First-principles data

Within DFT-r2SCAN, W₃V₂Ta in P4/mmm is found to have an energy above hull of 67 meV/atom, a cohesive energy of 6.93 eV/atom, a states at Fermi level of 0.81 per eV per atom, an unenhanced Sommerfeld coefficient of 11.46 mJ/(mol K²), a density of 15.15 g/cm³ and a formation energy with spin-orbit coupling of -0.053 eV/atom. Within PET-MAD, harmonic, on a structure that the potential relaxed and DFT didn't, Ag2Hg2GeO5 in C2 is found to have a ratio of the lowest phonon gap's upper edge to its lower (1 if there is no gap) by a learned potential of 1.06, a zero-point energy by a learned potential of 50.8 meV per atom and a vibrational entropy at 298 K by a learned potential of 303 J/(mol K). SnRhTa₆ in Pm3̄ was studied in DFT-r2SCAN, where its energy above hull equals 77 meV/atom, its cohesive energy equals 7.21 eV/atom, its states at Fermi level equals 1.03 per eV per atom, its unenhanced Sommerfeld coefficient equals 19.44 mJ/(mol K²), its density equals 15.27 g/cm³ and its formation energy with spin-orbit coupling equals -0.166 eV/atom. Ni₅Ru in Pmmn was studied in PBEsol+DMFT, where its electronic heat capacity coefficient γ equals 47.214 mJ/(mol K²). Within r²SCAN+U+rVV10, α-VO₅S in P4/n is found to have an isochoric heat capacity (50 K) of 12.6 J/(mol K), an isochoric heat capacity (100 K) of 41.3 J/(mol K), an isochoric heat capacity (200 K) of 83.3 J/(mol K), an isochoric heat capacity (298 K) of 109.9 J/(mol K), an isochoric heat capacity (600 K) of 148.4 J/(mol K) and an isochoric heat capacity (1000 K) of 163.8 J/(mol K). Within r²SCAN+DMFT at 600 K with a fixed double counting, CoSi in P2₁/c (double counting: fixed, bands: r2scan, kelvin: 600) is found to have a magnetic ions' share of the states at the poorer edge of the gap by DMFT, taken as 0 if there is no gap or a wide band sets it of 0.00 % and an electronic heat capacity coefficient by DMFT of 0.6 mJ/(mol K²). In experiments on CoSi (P213), the Sommerfeld coefficient is 1.3 mJ/(mol K²). CuZr₂P in Amm2 was studied in DFT-r2SCAN, where its energy above hull equals 6 meV/atom, its cohesive energy equals 5.60 eV/atom, its states at Fermi level equals 0.53 per eV per atom, its unenhanced Sommerfeld coefficient equals 5.00 mJ/(mol K²) and its density equals 6.73 g/cm³. the NiTe(100) surface in I4/m (9.0 Å thin film) was studied in PBEsol+DMFT, where its electronic heat capacity coefficient γ equals 4.314 mJ/(mol K²). Within DFT-r2SCAN, Al₆ZnPdSr₂ in R3̄ is found to have an energy above hull of 93 meV/atom, a cohesive energy of 3.43 eV/atom, a states at Fermi level of 0.20 per eV per atom, an unenhanced Sommerfeld coefficient of 4.8 mJ/(mol K²) and a density of 3.87 g/cm³. Within PBEsol+DMFT, CuCo₄Ta in F4̄3m is found to have an electronic heat capacity coefficient γ of 38.790 mJ/(mol K²). NiMnLa₂Si₄ in Amm2 was studied in DFT-r2SCAN, where its energy above hull equals 42 meV/atom, its cohesive energy equals 5.00 eV/atom, its states at Fermi level equals 0.42 per eV per atom, its unenhanced Sommerfeld coefficient equals 7.92 mJ/(mol K²) and its density equals 5.56 g/cm³. Within PBEsol+DMFT, the (001) surface of Rb2VSe5 in C2 (14.8 Å film) (remark: not the ground state) is found to have an electronic heat capacity coefficient γ of 14.360 mJ/(mol K²). L12 Ni3Sn in Pm-3m (+3% biaxial strain in the (001) plane) was studied in PBEsol+DMFT, where its electronic heat capacity coefficient γ equals 8.236 mJ/(mol K²). In the lab, Ni3Sn (P63/mmc) shows a Sommerfeld coefficient of 9 mJ/(mol K²) (from the heat capacity, on a polycrystal). Y2AgC in R-3m was studied in DFT-r2SCAN, where its energy above hull equals 57 meV/atom, its cohesive energy equals 5.01 eV/atom, its states at Fermi level equals 0.47 per eV per atom, its unenhanced Sommerfeld coefficient equals 4.40 mJ/(mol K²) and its density equals 5.84 g/cm³. Within PBEsol+DMFT, Co₃ScB₂ in P6/mmm is found to have an electronic heat capacity coefficient γ of 8.694 mJ/(mol K²). Within PBEsol+DMFT, SnNb₂Hf in P2₁/m is found to have an electronic heat capacity coefficient γ of 9.816 mJ/(mol K²).